For potassium, the first ionization energy is 419 kJ/mol. In the gas phase, calcium has a first ionization energy of 590 kJ/mol as a free atom. Scandium's first ionization energy is 633 kJ/mol. Titanium's first ionization energy is 659 kJ/mol. For vanadium, the first ionization energy is 651 kJ/mol. The first ionization energy of chromium is 653 kJ/mol.